Calculated properties

* Zr4AgZn5 (space group P4/mmm): r2SCAN mean Bader effective charge Q_B of Zr 1.08 e, mean Bader effective charge Q_B of Ag -0.41 e, mean Bader effective charge Q_B of Zn -0.78 e
* PdBiSb (space group Pmn21): r²SCAN+rVV10 zz component of the Pd electric-field-gradient tensor in its principal axis system -0.73 ×10²¹ V/m², EFG asymmetry (Pd) 0.06, size of the Pd NMR quadrupolar coupling C_Q 11.6 MHz, frequency of the uppermost Pd NQR line 3.49 MHz, zz component of the Bi electric-field-gradient tensor in its principal axis system 15.3 ×10²¹ V/m², EFG asymmetry (Bi) 0.32
* Ag3NbSeTe3 (space group R3m), on the lattice of K3NbSeTe3: PBEsol+DMFT max. long-lived d moment (PM state) 0.049 Bohr magnetons, highest instantaneous on-site magnetic moment of the d electrons 1.717 Bohr magnetons
* InAsO4 (space group Cmcm): PET-OMAD-S (machine-learned potential) G_H 40.70 GPa, Young's modulus (Voigt–Reuss–Hill average) 104.0 GPa, highest Γ-point phonon frequency of the simulation cell 872.1 1/cm, ν_H 0.277, longitudinal sound velocity v_l (polycrystalline) 5.008 km/s, isotropic aggregate V_S 2.781 km/s
* La2Cr2Si2N (space group C2/m): r2SCAN size of the N NMR quadrupolar coupling C_Q 0.272 MHz, frequency of the uppermost N NQR line 0.244 MHz
* Rb2Hg3Ti2S8 (space group P-1): r2SCAN (remark: doubtful) effective mass of electrons 2.19 m₀
* CuAl2-type FeSn2: r2SCAN relative change in magnetic moment per unit volumetric strain, (dM/M)/(dV/V) 1.22, modulus of hydrostatic compression 79.7 GPa
* TiSe2 (space group P63mc): r²SCAN+rVV10 N_3d(E_F) of Ti in states/(eV·Ti atom) 0.43, N_4p(E_F) of Se in states/(eV·Se atom) 0.067
* NaSrTaS4 (space group P21/m): r²SCAN+rVV10 zz component of the Na electric-field-gradient tensor in its principal axis system -0.42 ×10²¹ V/m², EFG asymmetry (Na) 0.94, size of the Na NMR quadrupolar coupling C_Q 1.07 MHz, frequency of the uppermost Na NQR line 0.608 MHz, zz component of the Sr electric-field-gradient tensor in its principal axis system 3.26 ×10²¹ V/m², EFG asymmetry (Sr) 0.95
* SrLa4Y3Se8 (space group R-3m): r²SCAN+rVV10 interband ε_2 at 0.5 eV 20, interband ε_2 at 0.75 eV 5.4, interband ε_2 at 1 eV 2.6, interband ε_2 at 1.25 eV 1.9, interband ε_2 at 1.5 eV 1.8, interband ε_2 at 2 eV 2.9
* LiYSiO4 (space group P21/c), (001) surface, terminated by half a layer of O, with O beneath, from the bulk band edges: r2SCAN surface electron affinity χ 1.94 eV
* CoSbSe3 (space group Pnma), 121Sb nuclear gamma resonance (NGR) spectrum: r²SCAN+rVV10 Sb isomer shift δ (vs. InSb) -5.25 mm/s, antimony nuclear quadrupole coupling e²Qq 8.38 mm/s, zz component of the Sb electric-field-gradient tensor in its principal axis system -19.1 ×10²¹ V/m², EFG asymmetry (Sb) 0.22
* Ga2TeS2 (space group Cc), point defect N_S, Wyck. 4a, frac. coords. 0.03 0.41 0.11: r²SCAN+rVV10 with HSE06 band edges (remark: further charges may be stable) unpaired electron number in the q = 0 state 1, unpaired electron number in the q = -1 state 0.00
* CsReF6 (space group R-3): r2SCAN average second-order on-site IFC of Cs atoms 30 N/m, average second-order on-site IFC of Re atoms 874 N/m, average second-order on-site IFC of F atoms 154 N/m
* P3Te2O12 (space group R-3): r²SCAN shifted to the HSE06 gap optical absorption coefficient for vertical transitions at a wavelength of 589 nm 12 per μm
* LiTlUTe3 (space group Cmcm): r²SCAN+rVV10 shifted to the HSE06 gap calculated optical absorption onset relative to E_g 0.14 eV, photon energy at which the direct absorption coefficient reaches 10 μm⁻¹ 1.94 eV, optical absorption coefficient for vertical transitions at a wavelength of 589 nm 6.3 per μm, ideal solar cell efficiency for a 0.5 μm thick absorber with direct absorption only 26.4 %
* film of tetragonal TaP(001) on orthorhombic GeSe(100): r²SCAN+rVV10 shortest interfacial contact distance 2.59 Å
* Zr0.1Si0.9O2/4H-SiC: r2SCAN (remark: a learned potential made the glass) dielectric layer mass density 2.47 g/cm³, gate dielectric optical permittivity ε_opt 2.27
* Be4AlSi2C4N (space group P3m1), (0001) surface: r2SCAN E_surf 1.44 J/m2
* Hf2ON2 (space group I4/mmm), self-trapped electron: r2SCAN (remark: no self-trapped carrier was found) E_ST 0.00 eV
* calcium ferrite-type MgAl2O4 (space group Pnma): r2SCAN average volume per atom 8.6 Å³ per atom; vs experimental value: MgAl2O4 (Fd-3m): volume = 9.45 Å³/atom (diffraction)
* La2Ni3RhGe4 (space group P-4m2): r2SCAN zz component of the La electric-field-gradient tensor in its principal axis system 2.26 ×10²¹ V/m², EFG asymmetry (La) 0.84, size of the La NMR quadrupolar coupling C_Q 11.3 MHz, frequency of the uppermost La NQR line 2.24 MHz, zz component of the Rh electric-field-gradient tensor in its principal axis system -2.55 ×10²¹ V/m², EFG asymmetry (Rh) 0.00
* trigonal GeSb2Te4, Ge 3d, reference: germanium, in space group 227: r2SCAN E_B measured from E_VBM 29.84 eV, shift in binding energy 0.48 eV, initial-state CLS 0.58 eV, core-level shift due to final-state effects -0.10 eV
* Fr2CdS2 (space group Ibam): r²SCAN+rVV10 energy above hull (E_hull) 0.0 meV/atom, mass density 5.79 g/cm³, formation enthalpy with spin-orbit coupling -1.168 eV per atom
* monoclinic BaSi2O5, point defect P_Si, at (0.07, 0.11, 0.77), Wyckoff 8f: HSE06 charge-state transition level (−1/+1) referenced to the VBM 5.08 eV, charge-state transition level (−1/+1) under the CBM 1.49 eV
* C4H7NO6P2S2 (space group P-1): r²SCAN+rVV10 bulk modulus B 27 GPa
* Rb2LiRhH6 (space group P-3m1), point defect V_Rh[0], cell size N_atoms = 60: PBEsol+SOC total spin moment per cell 2.997 Bohr magnetons, largest local spin magnetic moment μ_spin 0.169 Bohr magnetons, magnitude of the largest atomic orbital magnetic moment 0.005 Bohr magnetons
* Rb2LaBiTe4 (space group P2/m): r²SCAN+rVV10 shifted to the HSE06 gap calculated optical absorption onset relative to E_g 0.24 eV, photon energy at which the direct absorption coefficient reaches 10 μm⁻¹ 2.62 eV, optical absorption coefficient for vertical transitions at a wavelength of 589 nm 0.00 per μm, ideal solar cell efficiency for a 0.5 μm thick absorber with direct absorption only 13.8 %
* glassy La2O3–HfO2–Al2O3 (35.1 mol% La2O3, 47.3 mol% HfO2, 17.6 mol% Al2O3): r²SCAN+rVV10 (remark: a learned potential made the glass) mean Born effective charge (BEC) on aluminum atoms 2.75 e, mean Born effective charge (BEC) on hafnium atoms 4.67 e, mean Born effective charge (BEC) on lanthanum atoms 4.12 e, mean Born effective charge (BEC) on oxygen atoms -2.40 e
* TaRu7 (space group P-6m2): r2SCAN a-axis thermal pressure coefficient at 300 K 5.7 MPa/K, compressive thermal stress along b per unit temperature rise in a fixed cell at 300 K 5.7 MPa/K, compressive thermal stress along c per unit temperature rise in a fixed cell at 300 K 7.2 MPa/K
* CaMg2Au2In2 (space group R-3m): r2SCAN absorption cross section per particle volume (C_abs/V) for a small sphere immersed in water, 400 to 700 nm 26 μm²/μm³, absorption cross section per particle volume (C_abs/V) for a small sphere immersed in water, 700 to 1350 nm 5.0 μm²/μm³
* Ti3Sb (space group Pm-3n), (210) surface: r2SCAN E_surf 1.60 J/m2